| Crystal | Space group | Case | Theory | Average volume per atom [Å3/atom] | measured |
|---|---|---|---|---|---|
| indium gallium telluride InGa₅Te₆ | Cm | - | rev-vdW-DF2 | 31.3 | - |
| PNH3Cl3 | Pmn21 | - | r2SCAN+rVV10 | 15.7 | - |
| sodium yttrium tetrafluoride (NaYF₄) | P4/mmm | - | DFT (r2SCAN) | 13.0 | - |
| tin tetrafluoride (SnF₄) | I4/mmm | - | PBE+D3(BJ) | 13.9 | volume = 13.01 Å³/atom (diffraction) |
| yttrium palladium oxide YPdO₂ | R3̄m | - | DFT (PBEsol) | 15.4 | - |
| titanium tantalum cobalt germanide Ti₂TaCo₆Ge₃ | I4/mmm | - | DFT (r2SCAN) | 12.5 | - |
| hexagonal close-packed yttrium | - | - | DFT (PBEsol) | 31.2 | volume = 33.79 Å³/atom (diffraction) |
| PtAu2 | I4/mmm | - | DFT (r2SCAN) | 16.8 | - |
| ordered W₀.₅Mo₀.₅Si₂ | Cmmm | - | DFT (PBEsol) | 13.3 | - |
| cadmium nickel fluoride CdNiF₆ | R3̄ | - | r2SCAN+U | 10.9 | - |
| potassium tungsten oxide KW₂O₆ | P4/mmm | - | DFT (r2SCAN) | 12.8 | - |
| cesium hexachlorohafnate (Cs₂HfCl₆) | P6₃mc | - | DFT (r2SCAN) | 31.6 | - |
| zinc dibromide (ZnBr₂) | P4₁2₁2 | - | DFT (r2SCAN) | 30.6 | ZnBr2 (I41/acd): volume = 29.42 Å³/atom (diffraction) |
| L12 AuAg3 | Pm-3m | - | DFT (PBEsol) | 16.7 | - |
| fluorite-type stannic oxide | Fm3̄m | - | rigid-ion Morse (force field) | 10.9 | SnO2 (P42/mnm): volume = 11.92 Å³/atom (diffraction) |
| Sr-Pb compound SrPb₃ | Pm3̄m | - | DFT (r2SCAN) | 31.5 | SrPb3 (P4/mmm): volume = 30.84 Å³/atom (diffraction) |
| silver aluminum silicide AgAlSi | P4/nmm | - | PET-OMAD-S (machine-learned potential) | 16.8 | - |
| Fe₂SiO₅ | I4₁/amd | - | r2SCAN+U | 11.3 | - |
| mercury vanadium fluoride Hg₂V₃F₁₂ | C2/m | - | r2SCAN+U | 25.6 | - |
| ordered In₀.₇₅Ga₀.₂₅As₀.₅Sb₀.₅ | P4̄m2 | - | PET-OMAD-S (machine-learned potential) | 29.9 | - |
| barium bismuth fluoride BaBiF₆ | C2 | - | DFT (r2SCAN) | 15.7 | - |
| TlSbS2 | P-1 | no spin | r2SCAN+rVV10 | 26.8 | - |
| strontium ruthenium hydride SrRuH₈ | Pmmn | - | r2SCAN+rVV10 | 8.9 | - |
| perovskite KMgF3 | Pm-3m | - | WC | 12.7 | volume = 12.70 Å³/atom (diffraction) |